When SrLa2SnC in P4/mmm is calculated with r2SCAN, the free-carrier plasma frequency is 1.51 eV, the root-mean-square Fermi velocity is 3.79 ×10⁵ m/s, the resistivity–mean free path product (ρλ) is 84.8 ×10⁻¹⁶ Ω m², the ħω_p,min is 1.38 eV, the highest plasma frequency ω_p in any direction is 1.58 eV and the product of resistivity and electron mean free path along the most favourable axis is 78.4 ×10⁻¹⁶ Ω m². We ran r2SCAN on Co2Ta9S6 in P-62m and found that its color coordinate L* is 73, its CIELAB a* is 4, its CIE 1976 b* coordinate is 0.00 and its metric chroma C*_ab is 4. We ran HSE06+BSE on Sc2Al3BN6 in No. 146 (+2% isotropic strain within the (0001) plane) and found that its binding energy of the lowest Q = 0 exciton is 0.584 eV, its lowest bright exciton energy is 3.981 eV and its n_BSE(589 nm) is 2.516. When Co2Pt in Cmcm is calculated with r2SCAN, the incompressibility is 231 GPa. We ran r2SCAN on ZrNbCoSi2 in No. 119 and found that its mean atomic volume is 16 Å^3/atom. When (ClO2)SbF6 in No. 13 is calculated with r2SCAN+rVV10, the mean atomic volume is 14 Å^3/atom. As measured, (ClO2)SbF6 (P2/c) has a volume of 14.86 Å³/atom (100 K, diffraction). We ran r2SCAN+rVV10 on BaP3 in P21/c (at 600 K) and found that its phonon frequency below which 50% of the heat is carried is 40 cm^-1 and its phonon frequency below which 90% of the heat is carried is 95 cm^-1. We ran r2SCAN on AcMgZn2In in No. 119 and found that its absorption cross section per unit volume of a small sphere in water from 400 to 700 nm is 13 μm²/μm³ and its absorption cross section per unit volume of a small sphere in water from 700 to 1350 nm is 6.0 μm²/μm³. We ran r2SCAN on HgPb2Cl4 in C2/m and found that its mean atomic volume is 36 Å^3/atom. When TaCuAl2 in No. 123 is calculated with r2SCAN, the shear modulus is 98.4 GPa, the Young's modulus (Y) is 244 GPa, the ν is 0.24, the calculated density is 8.44 g cm⁻³, the bulk modulus of elasticity is 155 GPa and the universal anisotropic index is 0.07. When FrNaCuPo2 in No. 119 is calculated with r2SCAN (remark: without LO-TO splitting), the highest-frequency Γ mode without LO–TO splitting is 220 cm^-1. When TeSe2 in No. 5 is calculated with derived from diffusion Monte Carlo on cohesion (with LDA's fixed nodes) and from the RPA on formation and cohesion (on r2SCAN's orbitals), the RPA underbinding in the cohesive energy is 0.08 eV atom⁻¹. We ran r2SCAN+U on CaVSi4O11 in Pna21 and found that its mean Bader atomic volume of calcium is 13.4 Å3, its mean Bader atomic volume of vanadium is 8.2 Å3, its mean Bader atomic volume of silicon is 2.8 Å3 and its mean Bader atomic volume of oxygen is 17.7 Å3. When C20H40N4P2 in P-1 is calculated with r2SCAN+rVV10, the second-order elastic constant C45 is 1.4 GPa, the second-order elastic constant C46 is -1.0 GPa and the second-order elastic constant C56 is 0.6 GPa. We ran WC on the YAgAl (10-10) surface in No. 189 (slab thickness = 18.6 Å) and found that its work function Φ is 2.7 eV. We ran r2SCAN on Ca2PtZn6 in P-3m1 and found that its worst-axis resistivity scaling figure of merit ρ_0 × λ is 15.8 ×10⁻¹⁶ Ω m². We ran r2SCAN on andalusite (Al2SiO5) and found that its pressure derivative of the highest mode frequency is 5.3 cm-1/GPa, its Gruneisen parameter of the highest phonon mode is 0.74, its lowest Grüneisen parameter among modes from 50 cm-1 upward is -9.2 and its volumetric elastic modulus is 156 GPa. In experiments on Al2SiO5 (Pnnm), the bulk modulus is 165.9 GPa (andalusite, single crystal, Voigt average from single-crystal constants, Brillouin scattering). We ran r2SCAN on La2HgGe2 in P4/mbm and found that its worst-axis resistivity scaling figure of merit ρ_0 × λ is 28.3 ×10⁻¹⁶ Ω m². When AgPd4Te8 in F-43m is calculated with r2SCAN+rVV10, the D(E_F) with spin-orbit interaction is 0.56 per eV per atom. When ordered Hg0.5Zn0.5Te in No. 115 is calculated with r2SCAN+rVV10, the √⟨u_c²⟩ of Hg at 298 K is 0.168 Å, the 298 K rms displacement ⟨u_⊥c²⟩^(1/2) of mercury atoms is 0.175 Å, the √⟨u_c²⟩ of Zn at 298 K is 0.140 Å, the 298 K rms displacement ⟨u_⊥c²⟩^(1/2) of zinc atoms is 0.141 Å, the √⟨u_c²⟩ of Te at 298 K is 0.124 Å and the 298 K rms displacement ⟨u_⊥c²⟩^(1/2) of tellurium atoms is 0.128 Å. When F on O's site in α-Mg2V2O7 in P21/c (site 4e at 0.32 0.63 0.65, in the growth that favours it most) is calculated with r2SCAN with HSE06 band edges (remark: further charges may be stable), the defect formation energy with E_F halfway between the VBM and CBM is 0.40 eV. We ran r2SCAN on the 99Ru nuclear gamma resonance (NGR) spectrum of Sr2Ru2Ga2C in No. 12 and found that its isomer shift at Ru nuclei with respect to a metallic Ru absorber is -0.17 mm/s, its electric quadrupole interaction parameter eQV_zz for ruthenium is 0.43 mm/s, its EFG V_zz (Ru) is 5.58 ×10²¹ V/m² and its η of the EFG at Ru is 0.29. When Tl3TcBr7 in Cm is calculated with r2SCAN+rVV10, the electron effective mass m_n* (density of states) is 7.0 m_e, the conduction-band effective DOS at 300 K is 4.6e+20 cm^-3, the spacing of the two lowest conduction bands in the spin channel of the CBM is 0.00 eV, the effective mass (holes) is 3.0 m_e, the DOS effective mass m*_DOS (holes) is 4.5 m_e and the N_v at 300 K is 2.4e+20 cm^-3. We ran BEEF-vdW on Ni substituting for Ru (site 4 of 5) in Ru5Co7 in P3m1 (6.67% Ni) and found that its average DOS within approximately ±0.4 eV of the Fermi level is 1.105 states/eV per atom, its spin polarization ratio near the Fermi energy is -20.70 %, its total spin magnetic moment of the cell is 28.96 μB and its highest spin moment of any atom is 1.661 μB. We ran HSE06 on Nb12WO33 in C2 (+1% biaxial strain in the (100) plane) and found that its maximum distance from Nb to its first-shell neighbors is 2.282 Å and its strain perpendicular to the (100) plane is -1.051 %. When antiperovskite La3InO in No. 221 (spin-orbit: if heavy) is calculated with r2SCAN with the coupling to phonons, the γ (r2SCAN, with SOC correction if any) is 7.92 mJ/(mol K²). We ran r2SCAN+rVV10 on Y2RhBi in No. 11 and found that its shear modulus is 33.4 GPa, its Young's modulus (Y) is 87.7 GPa, its ν is 0.31, its calculated density is 8.08 g cm⁻³, its bulk modulus of elasticity is 74.8 GPa and its universal anisotropic index is 1.7. We ran Stillinger-Weber (force field) on ordered Cd0.25Hg0.75S0.5Te0.25Se0.25 in No. 44 (Imm2-type order, 100% pairs of dissimilar atoms) and found that its mean atomic volume is 28 Å^3/atom. When hole carriers in alpha'-Sr2SiO4 is calculated with r2SCAN + spin-orbit coupling, the Seebeck coefficient S at T = 300 K and doping concentration 1e+18 cm⁻³ is 654 μV K⁻¹, the Seebeck coefficient S at T = 300 K and doping concentration 1e+19 cm⁻³ is 456 μV K⁻¹, the Seebeck coefficient S at T = 300 K and doping concentration 1e+20 cm⁻³ is 269 μV K⁻¹ and the Seebeck coefficient S at T = 300 K and doping concentration 1e+21 cm⁻³ is 129 μV K⁻¹. When ScSbS3 in No. 11 is calculated with HSE06 + spin-orbit coupling, the thermopower S (undoped, T = 600 K) is 127 μV K⁻¹ and the thermopower S (undoped, T = 900 K) is 75 μV K⁻¹. When MgTaN2 in No. 166 is calculated with r2SCAN, the computed bandgap is 0.0 eV. We ran HSE06 on SrMgAu2 in No. 123 (remark: doubtful) and found that its Fermi velocity averaged over the Fermi surface is 8.403 10⁵ m/s.